Computed values

Calculations on Al (Fm-3m) (+3.38% shear strain between [001] and [110]) with DFT-r2SCAN yield an average DOS within approximately ±0.2 eV of the Fermi level of 0.348 states/eV per atom, an avg. Fermi velocity v_F of 15.38 10⁵ m/s, a Drude ħω_p (rms average over x, y and z) of 12.36 eV, a mean ρ_0 × λ over crystal directions of 5.431 10⁻¹⁶ Ω m², a strain energy of 3.294 meV/atom and a shear component of the stress tensor of 2.271 GPa. Measurements on unstrained Al (Fm-3m) find a plasma energy of 12.5 eV (Drude fit to optical data) and a product of resistivity and mean free path of 7.6 10⁻¹⁶ Ω m² (single crystal, by Fuchs' model, residual resistivity against thickness). Calculations on VCr8 (I4/mmm) with r²SCAN+rVV10 yield an average DOS within approximately ±0.2 eV of the Fermi level of 0.530 states/eV per atom. With TASK, we obtain for MnAu3Ga (P2_1/m) (NM calculation) an average DOS within approximately ±0.2 eV of the Fermi level of 1.248 states/eV per atom. Calculations on RuGaH6 (R-3) with DFT-r2SCAN yield an average DOS within approximately ±0.2 eV of the Fermi level of 0.197 states/eV per atom, a degree of spin polarisation around E_F of -99.01 % and a maximum site-projected spin moment of 0.617 Bohr magnetons. Calculations on LaGa6Si (P4/mmm) (with the lattice vectors of LaGa6Al) with optB88-vdW (remark: doubtful) yield an average DOS within approximately ±0.2 eV of the Fermi level of 0.391 states/eV per atom. With DFT-r2SCAN, we obtain for VWPd2 (Cmmm) an average DOS within approximately ±0.2 eV of the Fermi level of 0.842 states/eV per atom, an avg. Fermi velocity v_F of 3.674 10⁵ m/s, a Drude ħω_p (rms average over x, y and z) of 5.544 eV and a mean ρ_0 × λ over crystal directions of 8.255 10⁻¹⁶ Ω m². With r²SCAN+D3(BJ), we obtain for EuOBr (P4/nmm) (+2.4% strain applied along the [001] axis) an average DOS within approximately ±0.2 eV of the Fermi level of 0.442 states/eV per atom, a degree of spin polarisation around E_F of 99.97 %, a maximum site-projected spin moment of 5.934 Bohr magnetons, a strain energy of 0.340 meV/atom and a tension-positive uniaxial stress of 0.407 GPa. With mTASK, we obtain for HfFeIr2 (P4/mmm) an average DOS within approximately ±0.2 eV of the Fermi level of 0.774 states/eV per atom, an avg. Fermi velocity v_F of 4.159 10⁵ m/s, a degree of spin polarisation around E_F of -29.21 % and a maximum site-projected spin moment of 3.063 Bohr magnetons.